DFT results

* 3R-niobium diselenide: r2SCAN+DMFT on the frontier bands at 600 K, paramagnetic effective mass enhancement m*/mb (DFT+DMFT, frontier-band model) 1.2, linear specific heat coefficient γ per mole of formula units from dynamical mean-field theory applied to the frontier bands 7.6 mJ/(mol K²), band gap in the paramagnetic state (frontier-band DMFT) 0.0 eV, long-lived local moment along one axis from paramagnetic DMFT on the frontier bands 0.3 μ_B [observed: NbSe2 (P63/mmc): Sommerfeld coefficient = 20.49 mJ/(mol K²), band gap = 0 eV (a metal, no gap)]